DFT results

Ga4 Mn1 [Im$\bar{3}$m, #229]; rev-vdW-DF2; P-wave velocity 5.26 km s⁻¹; transverse sound velocity v$_t$ 3.18 km s⁻¹; T$_D$ 404 K; vs expt.: Debye temperature = 389 K (cubic PtHg4 type, calorimetric, relaxation calorimetry)